Computed values

compound  space group  case  method  remark  result  observed
AgHF$_2$  P6$_3$/mmc  +1.6% biaxial strain in the (0001) plane  GLLB-SC  doubtful: the differences between the cells may be largely numerical noise or rounding  electron band mass 0.68 m_e  -
Sr2B5O9(OH)·H2O  P1  F on O's site, site 1a at 0.85 0.21 0.21, in the growth that favours it most  r2SCAN with HSE06 band edges  -  formation energy (charge +1, Fermi level at VBM) -1.76 eV; formation energy (charge -1, Fermi level at VBM) 5.84 eV  -
Sc2MnSi  Amm2  -  r2SCAN  -  unscreened Drude plasma energy 3.20 eV; lowest principal unscreened plasma frequency 1.56 eV; ħω of the lowest plasmon 14.97 eV; fraction of incident sunlight absorbed by an opaque specimen 46 %; visible light transmittance of a 10 nm film 25 %; spectral width of the hyperbolic regime 0.08 eV  -
KFeO3  Pm-3m  -  HSE06  -  lowest zone-center optical phonon frequency (negative if imaginary) 92.30 1/cm  -
BaSr$_5$Pt$_3$  P2/m  -  r2SCAN  -  barium 5d density of states at the Fermi energy per eV per barium atom 0.30; strontium 4d density of states at the Fermi energy per eV per strontium atom 0.26; platinum 5d density of states at the Fermi energy per eV per platinum atom 0.040  -
C$_{11}$H$_{11}$ClN$_2$O$_4$  P2$_1$  -  HSE06  -  calculated energy band gap 4.94 eV  -
Dy3CuGeS7  P63  -  r2SCAN  4f levels left out  upper bound on the polarization switching barrier 289 meV/atom; upper limit on the depth of the polar energy well 250 meV/atom; ideal polarisation reversal field (upper limit) 239 MV/cm; total-energy difference E(nonpolar reference) − E(polar) 250 meV/atom  -
Mg30ZnCoO32  P4/mmm  -  r2SCAN+U  -  EFG tensor eigenvalue V$_{zz}$ for Zn 0.094 ×10²¹ V/m²; η$_Q$(Zn) 0.01; unsigned quadrupole coupling constant (QCC) of Zn 0.278 MHz; highest ν$_{NQR}$(Zn) 0.084 MHz; EFG tensor eigenvalue V$_{zz}$ for Co 10.7 ×10²¹ V/m²; η$_Q$(Co) 0.03  -
B2 CoHf  -  -  HSE06  not the ground state  formation energy per atom -0.57 eV/atom  formation enthalpy -0.444 eV per atom (by direct synthesis calorimetry)
Sn2HgZn2Te5  R3m  -  r2SCAN  -  crystallographic density D$_x$ 5.604 g/cm3; nearest-neighbor distance averaged over all atoms 2.811 Å; a 4.418 Å; c 63.47 Å; Sn-site bond length averaged over the 4 nearest neighbours 3.131 Å  -
ScSbO$_4$  P2$_1$/c  -  r2SCAN  -  bulk/shear modulus ratio 1.89; longitudinal wave speed c$_L$ 7.85 km s⁻¹; speed of sound (transverse waves) 4.37 km s⁻¹; average speed of sound 4.87 km s⁻¹; Debye temperature 636 K; minimal lattice thermal conductivity (k$_{min}$) 1.8 W m⁻¹ K⁻¹  -
Rb3Bi2USe6  C2/m  -  r2SCAN+rVV10  -  closest Bi–Se contact distance 2.97 Å; closest U–Se contact distance 2.97 Å; closest Rb–Se contact distance 3.41 Å  -
amorphous SiO$_2$–GeO$_2$–P$_2$O$_5$ (65.6 mol% SiO$_2$, 31.8 mol% GeO$_2$, 2.6 mol% P$_2$O$_5$)  -  -  r2SCAN+rVV10  a learned potential made the glass; the cells have voids  ε$_∞$ 2.29; ε$_{static}$ 4.46  -
Hg4SnSe2Te3  Imm2  -  PET-OMAD-S (machine-learned potential)  -  lowest zone-center optical phonon frequency (negative if imaginary) -27.55 1/cm  -
HfZrIr2Co2Cd2  P-4m2  on the lattice of HfZrIr2Co2In2  PBEsol  -  nearest-neighbor distance averaged over all atoms 2.744 Å; Cd-site bond length averaged over the 8 nearest neighbours 2.748 Å  -
YBi(PO$_4$)$_2$  I-4m2  Bi self-interstitial (Bi$_{\mathrm{i}}$), in the growth that favours it most  r2SCAN with HSE06 band edges  further charges may be stable  formation energy (charge +3, Fermi level at VBM) -2.40 eV; formation energy (charge +1, Fermi level at VBM) 3.70 eV; formation energy (charge 0, Fermi level at VBM) 7.67 eV; formation energy (charge -1, Fermi level at VBM) 11.74 eV; formation energy (charge -2, Fermi level at VBM) 16.81 eV  -
ordered GeSe$_{0.25}$S$_{0.75}$  P-1  Ga incorporated on the Ge sublattice (GaGe), site 2i at 0.38 0.25 0.88  r2SCAN+rVV10 with HSE06 band edges  -  ZPL energy for electron capture by the 0 charge state 1.08 eV  -
Li$_3$TbDy$_2$S$_6$  C2/m  -  r2SCAN shifted to the HSE06 gap  4f levels left out  E$_{onset}$ (direct absorption, α = 1/μm) 3.84 eV; calculated absorption threshold measured from the band-gap energy 1.01 eV; E$_{onset}$ (direct absorption, α = 10/μm) 3.90 eV; direct contribution to the absorption coefficient at 589 nm 0.00 per μm; theoretical maximum power conversion efficiency of a 0.5 μm thick solar cell from direct absorption 0.1 %  -
Au$_2$CO$_3$  P2$_1$/m  -  r2SCAN+D3(BJ)  doubtful: it includes the strain energy of another functional's geometry  formation energy per atom -0.51 eV/atom  -
Ca$_2$Sn$_3$  P4/mbm  -  r2SCAN  -  atomic volume 29.2 A^3/atom  -
Fr$_2$MnTiS$_4$  Fddd  -  HSE06  -  calculated energy band gap 2.31 eV  -
InGa3N4  P3m1  C on N's site, site 1b at 1/3 2/3 0.44, in equilibrium with the phases into which the crystal would decompose  r2SCAN with HSE06 band edges  further charges may be stable  formation energy (charge 0, Fermi level at VBM) 3.60 eV; formation energy (charge -1, Fermi level at VBM) 4.06 eV  -
Ni$_2$AgIr$_4$  Imm2  -  PBEsol  -  calculated energy band gap 0.00 eV  -
Zn$_2$SnSiN$_4$  Pmn2$_1$  -  Boltzmann equation in r2SCAN  -  r2SCAN BTE coherent share of κ$_{lat}$ at 300 K 0.40 %; anisotropy factor κ$_{lat}$(max)/κ$_{lat}$(min) at T = 300 K from the BTE with the r2SCAN meta-GGA 1.28; κ$_{lat}$ along the lowest-conductivity axis (T = 300 K, BTE, r²SCAN) 32.32 W m⁻¹ K⁻¹; r2SCAN average phonon linewidth-to-frequency ratio at 300 K 0.7 %; directionally averaged lattice contribution to the thermal conductivity at 300 K (DFT, r2SCAN) 37.92 W m⁻¹ K⁻¹  -